First-principles data

We ran GGA-PBEsol on iridium germanide (IrGe) (#62) and found that its E_f is -0.33 eV atom⁻¹. In the lab, it shows a formation enthalpy of -66.21 kJ/mol (direct synthesis calorimetry).
When CuScGeTe3 (#63) is calculated with r2SCAN+rVV10, the E_f is -0.54 eV atom⁻¹.
We ran r2SCAN meta-GGA on LuAsO3 (#62) and found that its E_f is -2.55 eV atom⁻¹.
We ran r2SCAN meta-GGA on Ag2FeCuBi2O8 (P-4) and found that its E_f is -0.67 eV atom⁻¹.